Crystal	Space group	System	Functional	Remark	Result	experimental value
CuBe2	Fd-3m	-	DFT-r2SCAN	-	distance to the convex hull 0.0 meV atom⁻¹; cohesive energy of the solid 3.98 eV atom⁻¹; Fermi-level density of states 0.14 per eV per atom; unrenormalised electronic heat capacity coefficient 1.02 mJ/(mol K²); theoretical density 5.11 g/cm3	-
rhombohedral AsS$_{3}$Te$_{3}$Y$_{8}$	R-3m	-	r2SCAN+rVV10	-	distance to the convex hull 58 meV atom⁻¹; cohesive energy of the solid 5.42 eV atom⁻¹; Fermi-level density of states 0.34 per eV per atom; unrenormalised electronic heat capacity coefficient 12.0 mJ/(mol K²); theoretical density 5.39 g/cm3; formation energy E$_{f}$ calculated with spin–orbit coupling (SOC) -1.781 eV atom⁻¹	-
monoclinic C$_{4}$H$_{14}$O$_{6}$P$_{2}$Sn	P2$_{1}$/c	-	r2SCAN+rVV10	-	C$_{v}$(50 K) 76 J/(mol K); C$_{v}$(100 K) 154 J/(mol K); C$_{v}$(200 K) 235 J/(mol K); C$_{v}$(298 K) 294 J/(mol K); C$_{v}$(600 K) 432 J/(mol K); C$_{v}$(1000 K) 526 J/(mol K)	-
monoclinic NiO$_{4}$V	C2/m	+1.5% uniaxial strain along [010]	PBEsol+DMFT	-	Sommerfeld constant 17.400 mJ/(mol K²)	-
monoclinic Co$_{3}$Ir$_{2}$	C2/m	-	DFT-r2SCAN	-	C$_{v}$(50 K) 33.5 J/(mol K); C$_{v}$(100 K) 81.0 J/(mol K); C$_{v}$(200 K) 111.0 J/(mol K); C$_{v}$(298 K) 118.0 J/(mol K); C$_{v}$(600 K) 123.0 J/(mol K); C$_{v}$(1000 K) 124.0 J/(mol K)	-
C40 niobium digermanide	-	-	DFT-r2SCAN	-	superconducting energy gap 0.91 meV; relative spread of the superconducting gap 22 %; London penetration depth λ$_{L}$ 74 nm; coherence length in the superconducting state 49 nm; electronic specific heat coefficient γ including electron-phonon enhancement 6.8 mJ/(K² mol of formula units); N(E$_{F}$) for both spins 0.57 per eV per atom	Sommerfeld coefficient 7.35 mJ/(mol K²) (by heat capacity, on a single crystal)
orthorhombic B$_{2}$GaNi$_{6}$	Immm	-	DFT-r2SCAN	-	distance to the convex hull 51 meV atom⁻¹; cohesive energy of the solid 5.06 eV atom⁻¹; Fermi-level density of states 0.41 per eV per atom; unrenormalised electronic heat capacity coefficient 8.64 mJ/(mol K²); theoretical density 8.51 g/cm3	-
rhombohedral AcF$_{12}$Rb$_{2}$Zn$_{3}$	R-3m	-	DFT-r2SCAN	-	distance to the convex hull 39 meV atom⁻¹; cohesive energy of the solid 4.10 eV atom⁻¹; Fermi-level density of states 0.45 per eV per atom; unrenormalised electronic heat capacity coefficient 19.1 mJ/(mol K²); theoretical density 4.94 g/cm3; formation energy E$_{f}$ calculated with spin–orbit coupling (SOC) -2.987 eV atom⁻¹	-
tetragonal NiTi	I4/mmm	-	PBEsol+DMFT	-	Sommerfeld constant 9.060 mJ/(mol K²)	-
monoclinic MoAs$_{2}$ (molybdenum diarsenide)	C2/m	-	DFT-r2SCAN	-	distance to the convex hull 0.0 meV atom⁻¹; cohesive energy of the solid 4.06 eV atom⁻¹; Fermi-level density of states 0.32 per eV per atom; unrenormalised electronic heat capacity coefficient 2.22 mJ/(mol K²); theoretical density 8.02 g/cm3	-
tetragonal B$_{2}$GeMn$_{5}$	I4/mcm	-	DFT-r2SCAN	-	distance to the convex hull 53 meV atom⁻¹; cohesive energy of the solid 4.31 eV atom⁻¹; Fermi-level density of states 0.57 per eV per atom; unrenormalised electronic heat capacity coefficient 10.72 mJ/(mol K²); theoretical density 7.15 g/cm3	-
orthorhombic Ir$_{2}$Nb$_{3}$Zr$_{3}$	Pmm2	on the lattice of Ti3Nb3Ir2	PBEsol+DMFT	-	Sommerfeld constant 14.168 mJ/(mol K²)	-
tetragonal Al$_{5}$CoNi$_{4}$	P4/mmm	-	PBEsol+DMFT	-	Sommerfeld constant 10.64 mJ/(mol K²)	-
NbNiSi	Pnma	-	DFT-r2SCAN	-	lattice vibrational entropy at 50 K 3.3 J/(mol K); lattice vibrational entropy at 100 K 17.1 J/(mol K); lattice vibrational entropy at 200 K 48.6 J/(mol K); lattice vibrational entropy at 298 K 73.2 J/(mol K); lattice vibrational entropy at 600 K 121.8 J/(mol K); lattice vibrational entropy at 1000 K 159.0 J/(mol K)	-
tetragonal In$_{2}$Rh	I4/mcm	-	PBEsol+DMFT	-	Sommerfeld constant 3.702 mJ/(mol K²)	-
orthorhombic Al$_{3}$CuNiPt	Pmm2	-	PBEsol+DMFT	-	Sommerfeld constant 8.448 mJ/(mol K²)	-
rhombohedral AlCr$_{2}$O$_{6}$Sc	R3	-	r2SCAN+U	-	lattice vibrational entropy at 50 K 2 J/(mol K); lattice vibrational entropy at 100 K 17 J/(mol K); lattice vibrational entropy at 200 K 73 J/(mol K); lattice vibrational entropy at 298 K 134 J/(mol K); lattice vibrational entropy at 600 K 277 J/(mol K); lattice vibrational entropy at 1000 K 397 J/(mol K)	-
orthorhombic Cr$_{3}$Ni$_{5}$	Cmmm	-	DFT-r2SCAN	-	distance to the convex hull 34 meV atom⁻¹; cohesive energy of the solid 4.18 eV atom⁻¹; Fermi-level density of states 0.95 per eV per atom; unrenormalised electronic heat capacity coefficient 17.92 mJ/(mol K²); theoretical density 8.21 g/cm3	-
hexagonal Ga$_{2}$NaPt$_{3}$	P6/mmm	element: Na	PBEsol, harmonic	-	ω$_{upper}$/ω$_{lower}$ for the first phonon band gap (PBEsol, 1 if none) 1.31; PBEsol zero-point energy 24.4 meV atom⁻¹; S$_{vib}$ (298 K, PBEsol) 241.8 J/(mol K); mean vibration frequency ⟨ω⟩ of sodium atoms with the PBEsol functional 127 cm⁻¹; mean force constant of Na (PBEsol) 25 N/m; single-axis r.m.s. vibration amplitude of sodium at 0 K calculated with the PBEsol functional 0.084 Å	-
tetragonal Ga$_{5}$InSn	P4/mmm	-	DFT-r2SCAN	-	distance to the convex hull 169 meV atom⁻¹; cohesive energy of the solid 2.67 eV atom⁻¹; Fermi-level density of states 0.40 per eV per atom; unrenormalised electronic heat capacity coefficient 6.65 mJ/(mol K²); theoretical density 6.46 g/cm3; formation energy E$_{f}$ calculated with spin–orbit coupling (SOC) 0.170 eV atom⁻¹	-
hexagonal Ir$_{3}$Ni$_{2}$Th	P6/mmm	-	r2SCAN, harmonic	-	ratio of the frequencies just above and just below the lowest phonon gap in r2SCAN (1 for a gapless spectrum) 1.22; zero-point energy (ZPE) calculated with r2SCAN 27.8 meV atom⁻¹; vibrational entropy S$_{vib}$ at 298 K (r2SCAN) 222.6 J/(mol K)	-
tetragonal AlNScY$_{2}$	P4/mmm	-	DFT-r2SCAN	-	distance to the convex hull 21 meV atom⁻¹; cohesive energy of the solid 5.21 eV atom⁻¹; Fermi-level density of states 0.48 per eV per atom; unrenormalised electronic heat capacity coefficient 5.70 mJ/(mol K²); theoretical density 4.34 g/cm3	-
monoclinic Au$_{6}$Ba$_{2}$SnZn	C2/m	-	DFT-r2SCAN	-	distance to the convex hull 74 meV atom⁻¹; cohesive energy of the solid 3.47 eV atom⁻¹; Fermi-level density of states 0.31 per eV per atom; unrenormalised electronic heat capacity coefficient 7.2 mJ/(mol K²); theoretical density 10.52 g/cm3; formation energy E$_{f}$ calculated with spin–orbit coupling (SOC) -0.527 eV atom⁻¹	-
Pb2HfNbO6	P4/mmm	P4/mmm order with 33% unlike pairs	PBEsol+DMFT	-	Sommerfeld constant 15.14 mJ/(mol K²)	-
amorphous As$_{18}$S$_{82}$	-	-	r2SCAN+rVV10	a learned potential made the glass	phonon entropy S$_{ph}$ (T = 300 K) 4.03 k_B per atom; zero point energy E$_{ZP}$ 40.7 meV atom⁻¹	-
amorphous Sn$_{9}$Ge$_{50}$Si$_{11}$S$_{30}$	-	-	r2SCAN+rVV10	a learned potential made the glass	phonon entropy S$_{ph}$ (T = 300 K) 3.90 k_B per atom; zero point energy E$_{ZP}$ 37.7 meV atom⁻¹	-
Sr3Ga4	Cmcm	-	DFT-r2SCAN	-	distance to the convex hull 122 meV atom⁻¹; cohesive energy of the solid 2.81 eV atom⁻¹; Fermi-level density of states 0.55 per eV per atom; unrenormalised electronic heat capacity coefficient 9.10 mJ/(mol K²); theoretical density 4.68 g/cm3	-
monoclinic Ge$_{3}$La$_{3}$Pt$_{8}$	C2/m	-	DFT-r2SCAN	-	distance to the convex hull 44 meV atom⁻¹; cohesive energy of the solid 5.92 eV atom⁻¹; Fermi-level density of states 0.40 per eV per atom; unrenormalised electronic heat capacity coefficient 13.2 mJ/(mol K²); theoretical density 13.34 g/cm3; formation energy E$_{f}$ calculated with spin–orbit coupling (SOC) -0.962 eV atom⁻¹	-
monoclinic AlCoFe$_{2}$Sc$_{2}$	C2/m	-	PBEsol+DMFT	-	Sommerfeld constant 75.30 mJ/(mol K²)	-
trigonal AuBi$_{2}$	P-3m1	-	r2SCAN+rVV10	-	distance to the convex hull 11 meV atom⁻¹; cohesive energy of the solid 2.96 eV atom⁻¹; Fermi-level density of states 0.46 per eV per atom; unrenormalised electronic heat capacity coefficient 3.24 mJ/(mol K²); theoretical density 12.23 g/cm3; formation energy E$_{f}$ calculated with spin–orbit coupling (SOC) 0.006 eV atom⁻¹	-
monoclinic CFe$_{2}$Ge$_{2}$ScY (010) surface	Cm	7.7 Å film	PBEsol+DMFT	-	Sommerfeld constant 24.829 mJ/(mol K²)	-
BaIrRhO6	P312	+0.5% uniaxial strain along [0001]	PBEsol+DMFT	-	Sommerfeld constant 8.136 mJ/(mol K²)	-